Na3NpF8 (I4/mmm, Z = 2) by measurement -> unit-cell volume 321.1 Å³
NaAlSiO4 (low nepheline, P63, Z = 8, 298 K, X-ray diffraction) by measurement -> unit-cell volume 719.4 Å³
Cs2ReCl6 (Fm-3m, Z = 4, 7 K, powder X-ray diffraction) by measurement -> unit-cell volume 1046 Å³
LiMnO2 (Pmmn, Z = 2, diffraction) by measurement -> unit-cell volume 73.81 Å³
Fe9Cu9S16 (P-42m, 34 atoms per cell, diffraction) by measurement -> unit-cell volume 603.1 Å³
NaGeAu3 (Pa-3, 40 atoms per cell, diffraction) by measurement -> unit-cell volume 734.1 Å³
UN (face-centred cubic, Fm-3m, Z = 4) by measurement -> unit-cell volume 116.2 Å³
Tl2Mo9Se11 (R-3, hexagonal axes, Z = 6, 293 K, diffraction) by measurement -> unit-cell volume 2913 Å³
Cs2ThN6O18 (P21/c, 54 atoms per cell, 123 K, diffraction) by measurement -> unit-cell volume 783.1 Å³
SnF2 (P212121, Z = 4, diffraction) by measurement -> unit-cell volume 217.4 Å³
NaK3(SO4)2 (P-3m1, 14 atoms per cell) by measurement -> unit-cell volume 204.4 Å³
TbFeO3 (Pnma, Z = 4, diffraction) by measurement -> unit-cell volume 227.8 Å³
C5H10O2N10 (P-1, 54 atoms per cell, 100 K, diffraction) by measurement -> unit-cell volume 562.4 Å³
Yb2In5Au3 (Cmc21, Z = 4, 293 K, diffraction) by measurement -> unit-cell volume 908 Å³
CoCO4N11H12 (P-1, Z = 2, 133 K, diffraction) by measurement -> unit-cell volume 502.8 Å³
KCoO2 (P4/nmm, 8 atoms per cell, powder diffraction) by measurement -> unit-cell volume 114.9 Å³
Y5Si3 (P63/mcm, Z = 2) by measurement -> unit-cell volume 388.5 Å³
C8H8OS2 (P21, 38 atoms per cell, 300 K, diffraction) by measurement -> unit-cell volume 412.1 Å³
Co2VGa (Fm-3m, 16 atoms per cell, 298 K) by measurement -> unit-cell volume 193.7 Å³
SbSNF6 (Pbca, Z = 8, diffraction) by measurement -> unit-cell volume 1226 Å³
Rb2TiCl6 (K2PtCl6 type, Fm-3m, Z = 4) by measurement -> unit-cell volume 976.2 Å³
VSe2 (1T polytype, P-3m1, Z = 1, 300 K, powder X-ray diffraction) by measurement -> unit-cell volume 59.6 Å³
YIr2 (Fd-3m, Z = 8, diffraction) by measurement -> unit-cell volume 425.9 Å³
Pr2SeO2 (P-3m1, 5 atoms per cell, diffraction) by measurement -> unit-cell volume 98.31 Å³
WS2 (3R, R3m, hexagonal axes, Z = 3) by measurement -> unit-cell volume 158.3 Å³
Pb2MgTeO6 (cubic, Fm-3m, Z = 4) by measurement -> unit-cell volume 508.9 Å³
ReH16C6N4Cl6O4 (P-1, Z = 1, 100 K, diffraction) by measurement -> unit-cell volume 433.8 Å³
Tl3Tm (ordered Cu3Au type, Pm-3m, 4 atoms per cell) by measurement -> unit-cell volume 100.9 Å³
CaH12Cl2O6 (P321, 21 atoms per cell, diffraction) by measurement -> unit-cell volume 212.4 Å³
C9H7F2IN2 (C2/m, 84 atoms per cell, 296 K, diffraction) by measurement -> unit-cell volume 979.9 Å³
Ce3Co11B4 (P6/mmm, Z = 1, diffraction) by measurement -> unit-cell volume 218.8 Å³
SrPd2Sb2 (high-temperature form, ThCr2Si2 type, I4/mmm, 10 atoms per cell) by measurement -> unit-cell volume 226 Å³